{"formula": "vacancy-ordered double perovskite Br₆PdRb₂", "sg": "No. 225", "expt.": "volume 27.94 Å³/atom (diffraction)", "xc": "r2SCAN+rVV10", "average volume per atom [Å³ per atom]": 30}
{"formula": "IrNiZr₄", "sg": "No. 97", "xc": "r²SCAN", "modulus of elasticity in shear [GPa]": 25, "tensile modulus [GPa]": 71}
{"formula": "CsF₆Mg₂Rb", "sg": "No. 225", "xc": "r2SCAN0", "calculated direct gap E_g^dir [eV]": 10.44, "crystallographic density D_x [g/cc]": 4.56, "decomposition energy (negative if stable) [meV atom⁻¹]": 35}
{"formula": "Al₃Ni₅Si₂", "sg": "No. 87", "xc": "PBE", "ΔH_f [eV/atom]": -0.6}
{"formula": "Au₄S₃Tl₂", "sg": "No. 59", "xc": "HSE06", "calculated direct gap E_g^dir [eV]": 1.68}
{"formula": "CaCu5-type Ni₅Y", "expt.": "formation enthalpy -204 kJ/mol (298 K, aluminium solution calorimetry)", "xc": "r²SCAN", "ΔH_f [eV/atom]": -0.3}
{"formula": "CaRhN", "sg": "P42/mmc", "xc": "phonons alone in r2SCAN, at 300 K", "electron MFP at 300 K from r²SCAN [nm]": 12.2}
{"formula": "NaYO2", "sg": "R-3m", "expt.": "NaYO2 (C2/c): volume 13.62 Å³/atom (diffraction)", "xc": "PBEsol", "average volume per atom [Å³ per atom]": 14}
{"formula": "In₂LiPt", "sg": "No. 225", "xc": "r²SCAN", "crystallographic density D_x [g/cc]": 10.24, "cohesive energy per atom [eV/atom]": 3.61, "Fermi-level density of states [per eV per atom]": 0.23}
{"formula": "GeSi₄Sn", "sg": "No. 119", "case": "(001) plane strained biaxially by +3%", "xc": "PBEsol", "lowest zone-centre optic mode frequency (negative when imaginary) [cm⁻¹]": 78.64}
{"formula": "AlIn₂N₃", "sg": "No. 186", "xc": "r²SCAN", "crystallographic density D_x [g/cc]": 5.98, "cohesive energy per atom [eV/atom]": 4.29}
{"formula": "Ga₅La₃O₁₄Sn", "sg": "No. 150", "expt.": "band gap 4.6 eV (langasite family)", "xc": "DD-r2SCANH with spin-orbit coupling", "calculated band gap [eV]": 6.4}
{"formula": "half-Heusler PtSnTh", "xc": "r²SCAN", "crystallographic density D_x [g/cc]": 11.55, "decomposition energy (negative if stable) [meV atom⁻¹]": -110, "cohesive energy per atom [eV/atom]": 6.14}
{"formula": "BrNTh", "sg": "No. 129", "xc": "r2SCAN+D4", "static relative permittivity": 20}
{"formula": "α-Al₂O₃", "expt.": "band gap 9.0 eV (sapphire)", "xc": "r²SCAN", "calculated direct gap E_g^dir [eV]": 7.14}
{"formula": "AgInTe₂", "sg": "No. 225", "expt.": "AgInTe2 (I-42d): cohesive energy 2.68 eV per atom (heat of atomization); AgInTe2 (chalcopyrite, I-42d): density 6.08 g/cm³", "xc": "r²SCAN", "crystallographic density D_x [g/cc]": 7.57, "decomposition energy (negative if stable) [meV atom⁻¹]": 526, "cohesive energy per atom [eV/atom]": 2.30, "Fermi-level density of states [per eV per atom]": 0.81}
{"formula": "O₆P₂Zn (001) surface", "sg": "No. 15", "case": "9.5 Å thick film", "xc": "PBE0@PBE", "CBM depth below vacuum [eV]": 3.9}
{"formula": "hcp Re", "sg": "P63/mmc", "xc": "PBEsol", "ρλ product along [001] [10⁻¹⁶ Ω m²]": 4.463}
{"formula": "CoY₃", "sg": "No. 62", "xc": "r²SCAN", "largest local moment [μB]": 0.98, "magnetization [T]": 0.00, "unsigned degree of spin polarisation at E_F [%]": 0.0, "energy gain of the FM state over the most stable alternative spin configuration [meV per magnetic atom]": -19}
{"formula": "NbO₄W", "sg": "No. 8", "case": "2D slab, 1-layer", "xc": "LDA", "remark": "doubtful: it includes the strain energy of another functional's geometry", "ΔH_f [eV/atom]": -2.5}
{"formula": "2H-S₂Sn", "case": "P = 6 GPa", "xc": "LDA", "lowest zone-centre optic mode frequency (negative when imaginary) [cm⁻¹]": 221.3}
{"formula": "Cl₃CrK₄Se₂", "sg": "No. 166", "xc": "r²SCAN", "average volume per atom [Å³ per atom]": 27}
{"formula": "CaInSn2", "sg": "P4/mmm", "xc": "PBE", "ΔH_f [eV/atom]": -0.4}
{"formula": "delta-Al3Ni2", "sg": "P-3m1", "case": "+2% uniaxial strain along [0001]", "xc": "PW91", "average volume per atom [Å³ per atom]": 14}
{"formula": "ordered Sr₀.₅Ca₀.₅Hg", "sg": "No. 225", "xc": "r2SCAN, for the best-conducting or the mean polarisation", "lowest plasmon energy for the electric field along the most conductive direction or averaged over directions [eV]": 3.98}
{"formula": "GaGe₃Hf₅", "sg": "No. 193", "case": "compare: mixture", "xc": "LDA against the same mixture", "energy above the competing phase assemblage in the local-density approximation [meV atom⁻¹]": 29}
{"formula": "Gd2CrS4", "sg": "I-42d", "xc": "PBE", "largest local moment [μB]": 6.81, "magnetization [T]": 0.67, "energy gain of the FM state over the most stable alternative spin configuration [meV per magnetic atom]": -37}
{"formula": "D022 Al₃Ti", "expt.": "Debye temperature 681 K (single crystal, 295 K, from elastic constants, ultrasonic velocities)", "xc": "PBEsol", "Debye characteristic temperature from elastic data [K]": 679.7}
{"formula": "CMoNbSi", "sg": "No. 156", "xc": "MACE-MPA-0 (machine-learned potential)", "polycrystalline shear modulus in the Voigt-Reuss-Hill approximation [GPa]": 66.50, "modulus of elasticity (Hill average) [GPa]": 180.6, "C11 [GPa]": 300.1, "C12 [GPa]": 162.8, "C13 [GPa]": 180.8, "C33 [GPa]": 261.0}
{"formula": "Ge₂PdSr", "sg": "No. 63", "xc": "r²SCAN", "electrical resistivity at 300 K [μΩ cm]": 33}
{"formula": "Ba3P2", "sg": "Pnma", "xc": "HSE06", "calculated band gap [eV]": 1.1}
{"formula": "corundum-type In₂O₃", "case": "-2.4% biaxial strain in (0001), no Poisson relaxation", "xc": "PBEsol", "static relative permittivity": 11}